Simulation summary

[r²SCAN] cubic NiFe3 (space group Pm-3n): iron 3d density of states at the Fermi energy per eV per iron atom = 0.55, nickel 3d density of states at the Fermi energy per eV per nickel atom = 0.65
[r²SCAN] orthorhombic Ru5WTa6 (space group Immm): 5d-projected electron count per Ta site in the occupied bands = 3.8, centre of gravity of the occupied Ta 5d states with respect to the Fermi energy = -3.56 eV, 5d-projected electron count per W site in the occupied bands = 5.2, centre of gravity of the occupied W 5d states with respect to the Fermi energy = -2.97 eV, 4d-projected electron count per Ru site in the occupied bands = 7.3, centre of gravity of the occupied Ru 4d states with respect to the Fermi energy = -3.63 eV
[r²SCAN+rVV10] hexagonal AgTlSe (space group P-6m2): cell volume per atom = 26 Å3/atom; vs experiment: AgTlSe (Pnma): volume 25.11 Å³/atom (diffraction)
[r²SCAN+rVV10] orthorhombic PdTl2Br3F (space group Amm2): m*h,∥c = 0.54 m_e, b-axis hole mass mh,b = 0.59 m_e, hole effective mass along [100] = 0.60 m_e
[HSE] m-NbLaO4 (remark: doubtful: this method may have relaxed the cell to another structure than the given one): computed widest band gap in the vicinity of the Fermi level = 5.896 eV, computed HOMO-LUMO gap = 5.896 eV; vs experiment: band gap 4.35 eV (monoclinic fergusonite, powder, UV-vis diffuse reflectance)
[r²SCAN] orthorhombic IrLiB (space group Fddd) (remark: metallic, and in good metals electrons carry most of the heat): Pugh's ratio B/G = 2.32, P-wave velocity VP = 5.37 km/s, transverse wave speed cT = 2.81 km/s, average sound velocity = 3.14 km/s, Debye temp. = 406 K, glass limit of κ_lat = 1.1 W/(m·K)
[r²SCAN+rVV10] orthorhombic ZrCdCs2S4 (space group Fddd): normalized first moment of the occupied S 3p projected density of states about the VBM = -1.11 eV
[r²SCAN] monoclinic In5Rh2Ti4 (space group P2/m): titanium 3d density of states at the Fermi energy per eV per titanium atom = 0.65, rhodium 4d density of states at the Fermi energy per eV per rhodium atom = 0.34, indium 5s density of states at the Fermi energy per eV per indium atom = 0.019, indium 5p density of states at the Fermi energy per eV per indium atom = 0.13
[r²SCAN+rVV10] monoclinic Sr3AsP (space group P2_1/c), at a temperature of 600 K: a-axis phonon thermal conductivity κph = 0.96 W/(m·K), phonon thermal conductivity along b = 0.75 W/(m·K), c-axis phonon thermal conductivity kph = 0.92 W/(m·K)
[r²SCAN] monoclinic Sr2CN2BrCl (space group Cm): principal component of the electric field gradient at the chlorine site = 0.92 ×10²¹ V/m², EFG asymmetry parameter η at the Cl site = 0.17, absolute value of eQV_zz/h at the chlorine nucleus = 1.82 MHz, highest-frequency Cl NQR line = 0.914 MHz
[GGA-PBEsol] monoclinic AlCsSe3 (space group Cc), +1.6% biaxial (001) strain at constant perpendicular cell length: softest optical mode frequency at q = 0 (negative if unstable) = 19.55 cm⁻¹
[LDA] orthorhombic SiTe (space group Cmc2_1), 2D sheet, 3-layer: energy of cleavage = 0.3 J/m²
[r²SCAN] orthorhombic GaZn2Au4 (space group Cmcm): real dielectric function ε1(633 nm) = -21, dielectric loss factor ε″ at 633 nm wavelength = 21
[r²SCAN+U] BaNi2(AsO4)2 (space group R-3): magnetization M = 0.0 Bohr magnetons per atom
[G0W0+BSE] triclinic ordered Ta1.5Nb0.5O5 (space group P1): lowest direct exciton binding energy = 0.474 eV, optical gap (lowest bright exciton) = 4.060 eV, 589 nm refractive index with excitonic contributions included = 2.472
[r²SCAN] MnFeCoGe (space group F-43m): plasma frequency = 2.04 eV, vF,rms = 1.95 ×10⁵ m/s, interconnect figure of merit ρλ = 25.5 ×10⁻¹⁶ Ω m², current spin polarization = 69 %
[r²SCAN+rVV10] P-1 HfZrO4(001) [baddeleyite (001)] on P4/nmm WO3(001): work of separation per unit area = 1.52 J/m², shortest distance across the interface = 1.88 Å
[r²SCAN] orthorhombic Ga5Pt4Y2 (space group Fmmm): reflectance dip wavelength = 420 nm, reflectance at the local minimum of the reflection spectrum = 42 %
[r²SCAN+rVV10] orthorhombic SiPBr (space group Pmn2_1): first-neighbor distance r(Si–Br) = 2.23 Å, first-neighbor distance r(Si–P) = 2.25 Å
[r²SCAN] tetragonal RhNiLaSi2 (space group I-4m2): CIELAB lightness L* = 71, a* (CIELAB colour) = 0.00, CIELAB b* = -1, CIELAB chroma = 1
[r²SCAN] tetragonal Al2GeS (space group I-42d): powder SHG coefficient = 28.8 pm/V, maximum SHG coefficient d for parallel pump and harmonic polarizations = 39.4 pm/V, nonlinear optical Miller delta δM = 0.058 pm/V
[r²SCAN] orthorhombic Sr2BN2F (space group Pnma): frequency of the strongest Raman-active phonon = 1072 cm⁻¹, integrated intensity of the strongest Raman line as a percentage of the total = 26, Raman scattering efficiency of the most intense mode = 96 ×10⁻⁹ per cm per sr, combined scattering efficiency of all Raman-active modes = 360 ×10⁻⁹ per cm per sr, average high-frequency dielectric constant ε∞ = 3.38
[r²SCAN+SOC] cubic ordered Cd0.25Zn0.75S (space group P-43m), n-type carriers: maximum power factor divided by relaxation time at room temperature = 1.7 ×10¹⁰ W/(m K² s), maximum power factor divided by relaxation time at 600 K = 4.8 ×10¹⁰ W/(m K² s), maximum power factor divided by relaxation time at 900 K = 8.6 ×10¹⁰ W/(m K² s)
[r²SCAN] orthorhombic AlZnON (space group Pmc2_1): specific heat capacity at constant volume cV (T = 298 K) = 0.568 kJ/(kg K)
[r²SCAN+rVV10 with HSE06 band edges] Cu2GeTe3 (010) (Imm2)/MnTiO3 (10-14) (R-3) interface (remark: this method failed a lab check: a barrier's change between two metals on one substrate): electron Schottky barrier = 1.46 eV, hole Schottky barrier = 1.90 eV
[r²SCAN] orthorhombic AuRhMg3 (space group Cmcm): cell volume per atom = 17 Å3/atom
[HSE06, as a correction to r²SCAN] monoclinic ordered In0.125Al0.875N (space group Cm), (001)-oriented surface (remark: from the mean of two faces 0.7 eV apart): surface electron affinity χ calculated with HSE06 = 1.77 eV, ionization energy of the lowest-energy surface (HSE06) = 6.34 eV
[r²SCAN+rVV10] Pt (111) (Fm-3m)/HfO2 (110) (Pca2_1), lattice match 2 (remark: this method failed a lab check: work of separation): work of separation per unit area = 1.77 J/m²
[r²SCAN] NaLaTe2 (space group R-3m): static εr = 14
[Boltzmann equation in PET-MAD, on a structure that the potential relaxed and DFT didn't, with Ga's mass set to 52] rhombohedral GaCuO2 (space group R-3m), temperature: 300, mass of: Ga, mass: 52.0: relative coherence contribution to the lattice thermal conductivity at room temperature (BTE, machine-learned potential, mass of one element modified) = 0.58 %, four-phonon scattering fraction for heat-carrying phonons at room temperature (BTE, MLIP, one element's mass changed) = 12.5 %, Λ50 at room temperature (phonon BTE, MLIP, mass of one element changed) = 76.6 nm, a-axis lattice thermal conductivity at room temperature (BTE, machine-learned potential, atomic mass of one element modified) = 20.75 W/(m·K), lattice thermal conductivity along the b axis at room temperature from the Boltzmann transport equation using a machine-learning potential with the atomic mass of one element changed = 20.75 W/(m·K), MLIP-based κph parallel to c at room temperature from the Peierls–Boltzmann equation, with one element assigned a different atomic mass = 49.25 W/(m·K)
[HSE] tetragonal InK5O2S (space group P4/mmm): compression modulus = 20 GPa
[r²SCAN] monoclinic Co2CuFeLa4Ge8 (space group Cm), at a pressure of 2.5 GPa: lattice constant a = 8.580 Å, b lattice parameter = 8.419 Å, c = 8.690 Å, mass density = 7.500 g/cm³, average nearest-neighbor distance = 2.542 Å, min. Ge–1NN distance = 2.274 Å